{"formula": "Ag2Te (intermediate-temperature fcc, Fm-3m, Z = 4, 723 K)", "source": "measured", "cell volume [Å³]": 293.2}
{"formula": "SiB6 (Pm-3m, Z = 1, diffraction)", "source": "measured", "cell volume [Å³]": 70.44}
{"formula": "Na2C2 (tetragonal, I41/acd, 32 atoms per cell)", "source": "measured", "cell volume [Å³]": 579.1}
{"formula": "Ir (Fm-3m, 4 atoms per cell, diffraction)", "source": "measured", "cell volume [Å³]": 56.6}
{"formula": "Tl2Pd3Se2 (R-3m, hexagonal axes, 21 atoms per cell, diffraction)", "source": "measured", "cell volume [Å³]": 426.8}
{"formula": "CsUF6 (R-3, hexagonal axes, Z = 3, diffraction)", "source": "measured", "cell volume [Å³]": 469.8}
{"formula": "FeTe (NiAs type (B8), P63/mmc, 4 atoms per cell)", "source": "measured", "cell volume [Å³]": 71.15}
{"formula": "As2O3 (cubic, Fd-3m, Z = 16)", "source": "measured", "cell volume [Å³]": 1357}
{"formula": "Si3N4 (β, P63/m, Z = 2)", "source": "measured", "cell volume [Å³]": 145.7}
{"formula": "NaNiF3 (Cmcm, 20 atoms per cell, 293 K, diffraction)", "source": "measured", "cell volume [Å³]": 225.2}
{"formula": "RbNiBr3 (2H-BaNiO3 type, P63/mmc, Z = 2)", "source": "measured", "cell volume [Å³]": 284}
{"formula": "BaAg2Hg2O4 (P4/nbm, Z = 2, diffraction)", "source": "measured", "cell volume [Å³]": 326}
{"formula": "Nb5Si3 (α, tetragonal, Cr5B3 type, I4/mcm, 32 atoms per cell)", "source": "measured", "cell volume [Å³]": 513}
{"formula": "Nd3AlN (cubic, Pm-3m, 5 atoms per cell, nitrogen-deficient)", "source": "measured", "cell volume [Å³]": 118.4}
{"formula": "C7H14IN5S2 (Pna21, Z = 4, 110 K, diffraction)", "source": "measured", "cell volume [Å³]": 1394}
{"formula": "Ba2CdS3 (Pnma, Z = 4, diffraction)", "source": "measured", "cell volume [Å³]": 666.5}
{"formula": "Cu2TiIn (Cu2MnAl type, Fm-3m, Z = 4)", "source": "measured", "cell volume [Å³]": 240.9}
{"formula": "Cs2NaInF6 (Fm-3m, Z = 4, diffraction)", "source": "measured", "cell volume [Å³]": 706.2}
{"formula": "SrRu4Sb12 (Im-3, Z = 2, powder, X-ray diffraction)", "source": "measured", "cell volume [Å³]": 801.5}
{"formula": "TiIr (P4/mmm, 2 atoms per cell, diffraction)", "source": "measured", "cell volume [Å³]": 30.41}
{"formula": "SrCuO2 (Cmcm, 16 atoms per cell, 300 K)", "source": "measured", "cell volume [Å³]": 227.8}
{"formula": "AgPt3 (Pm-3m, 4 atoms per cell, diffraction)", "source": "measured", "cell volume [Å³]": 59.32}
{"formula": "NbTe4 (tP10 subcell, P4/mcc, 10 atoms per cell, subcell of the true structure)", "source": "measured", "cell volume [Å³]": 288.8}
{"formula": "SrTiO3 (Pm-3m, 5 atoms per cell, diffraction)", "source": "measured", "cell volume [Å³]": 59.27}
{"formula": "Y3Fe5O12 (garnet, Ia-3d, 160 atoms per cell, 0 K)", "source": "measured", "cell volume [Å³]": 1896}
{"formula": "La2TeI2 (R-3m, hexagonal axes, Z = 3, X-ray powder diffraction)", "source": "measured", "cell volume [Å³]": 572.8}
{"formula": "GeTe (cubic rock-salt, Fm-3m, Z = 4)", "source": "measured", "cell volume [Å³]": 216}
{"formula": "Ce(IO3)4 (tetragonal, P42/n, Z = 2)", "source": "measured", "cell volume [Å³]": 521.4}
{"formula": "C6HO2NCl4 (P-1, 56 atoms per cell, 293 K, diffraction)", "source": "measured", "cell volume [Å³]": 930.6}
{"formula": "AuGa2 (C1 (fluorite or antifluorite type), Fm-3m, 12 atoms per cell)", "source": "measured", "cell volume [Å³]": 222.5}
{"formula": "NbS (NiAs type, P63/mmc, Z = 2, with excess S, X-ray powder diffraction)", "source": "measured", "cell volume [Å³]": 61.67}
{"formula": "PbMoO4 (I41/a, Z = 4)", "source": "measured", "cell volume [Å³]": 353.6}